Simulation summary

formula	space group	system	functional	result	measured
C6H7IN2S	P-1	-	r²SCAN+rVV10	mean atomic volume 12.1 Å³ per atom	volume 12.66 Å³/atom (296 K, diffraction)
cubic Sc12Co6Si	Im-3, no. 204	-	DFT (r2SCAN)	Curie temp. 161 K; T_MFA 232 K; paramagnetic Curie temperature θp 232 K	-
cubic CdYAuGa	F-43m, no. 216	-	hybrid DFT (HSE06)	modulus of rigidity (Hill average) 25.24 GPa; Young's modulus E in the Hill approximation 68.53 GPa; elastic stiffness c11 100.7 GPa; elastic stiffness c12 70.18 GPa; elastic stiffness c44 35.37 GPa; Poisson's ratio from the Hill-averaged bulk and shear moduli 0.358	-
orthorhombic Y3Sb2Se	Immm, no. 71	-	DFT (PBEsol)	compression modulus 71 GPa	-
monoclinic Cs2TiMo3O12	C2, no. 5	(1 0 0) face	DFT (r2SCAN)	surface ionisation energy 6.87 eV	-
orthorhombic Zr3GaO	Cmcm, no. 63	-	DFT (r2SCAN)	color coordinate L* 76; CIELAB a* -2; CIELAB b* 1; chroma C* 2	-
vysotskite (palladium(II) sulfide)	-	phosphorus-for-sulfur substitution (P_S), growth conditions most conducive to defect formation	r²SCAN with HSE06 band edges	defect formation energy ΔHD,q (q = +1, EF = EV) 0.42 eV; defect formation energy ΔHD,q (q = 0, EF = EV) 1.09 eV; defect formation energy ΔHD,q (q = -1, EF = EV) 1.87 eV	-
tetragonal Ba2ZrTiN4	I-4, no. 82	-	PET-OMAD-S (machine-learned potential)	modulus of rigidity (Hill average) 22.15 GPa; Young's modulus E in the Hill approximation 61.05 GPa; elastic stiffness c11 173.9 GPa; elastic stiffness c12 66.41 GPa; elastic stiffness c13 76.10 GPa; elastic stiffness c33 72.33 GPa	-